DFT results

- ZnSn2O3 (space group P21/m, monoclinic), sheet, 1 layer thick: PBE+D3 surface IP 5.1 eV
- AlTiCN (space group R3m): DFT (r2SCAN) theoretical density 4.439 g/cm^3, average nearest-neighbor distance 2.067 Å, a-axis lattice constant 2.998 Å, c lattice constant 14.54 Å, average of the 6 shortest interatomic distances from the Ti site 2.128 Å
- Mn2LuSi2 (space group I4/mmm, tetragonal): DFT (r2SCAN) theoretical density 7.45 g/cm^3, energy relative to competing phases -49 meV/atom, cohesive energy 4.64 eV per atom, D(E_F) 0.37 per eV per atom
- Na3HTe (space group P63/mmc): r2SCAN+rVV10 formation energy from the elements -0.8 eV per atom
- SrHF (space group P42/mmc, tetragonal): DFT (r2SCAN) ε_∞ (r2SCAN) 2.65
- AuCsSe (space group Cmcm, orthorhombic): r2SCAN+rVV10 static relative permittivity 7
- delta-TiH2: DFT (r2SCAN) volume 7 Å3/atom; vs measured: volume = 7.25 Å³/atom (diffraction)
- Be22RuHf6 (space group Fm-3m, cubic): DFT (r2SCAN) volume 11 Å3/atom
- CaGeP2S6 (space group Pc): DFT (r2SCAN) maximum longitudinal piezoelectric constant e_33 0.73 C/m2, maximum longitudinal piezoelectric strain coefficient 13.8 pC/N, maximum piezoelectric voltage constant g_33 114.3 mV m/N, largest shear component of the piezoelectric tensor d_ij 27.7 pC/N, piezoelectric d coefficient for hydrostatic loading 16.9 pC/N, maximum electromechanical coupling coefficient k_t² 6.0 %
- RbH (space group Cmcm, orthorhombic): r2SCAN+rVV10 theoretical density 3.00 g/cm^3, energy relative to competing phases 29 meV/atom, cohesive energy 1.83 eV per atom; vs measured: RbH (Fm-3m): cohesive energy = 1.82 eV per atom; RbH (rock salt, Fm-3m): density = 2.6 g/cm³ (direct determination)
- CdCl (space group C2/m, monoclinic): r2SCAN+rVV10 energy per unit area required to peel a layer from the bulk 17.3 meV/Å²
- CaAl2Si2-type BaMg2As2 (space group P-3m1): DFT (LDA) shear modulus (VRH average) 37.03 GPa, Hill-averaged Young's modulus 89.96 GPa, C11 98.57 GPa, C12 29.21 GPa, C13 29.88 GPa
- Tl2TiCl6 (space group Fm-3m): hybrid DFT (HSE06) calculated min. direct gap 3.23 eV
- CaBaNI (space group R-3m, rhombohedral): r2SCAN+rVV10 with independent particles and HSE06's gap, where absorption reaches 1 per μm (remark: 0.56 eV above the gap) optical absorption edge taken at α = 1 μm⁻¹ 2.78 eV
- Ag2CuAsS4 (space group Pmn21): hybrid DFT (HSE06) calculated min. direct gap 1.22 eV
- RhEuSb (space group Pnma, orthorhombic): DFT (r2SCAN) maximum local magnetic moment 6.72 μ_B, μ_0M_s 0.00 T, abs((N_↑ − N_↓)/(N_↑ + N_↓)) at E_F 0.0 %, energy gain of the FM state over the most stable alternative spin configuration -3 meV per magnetic atom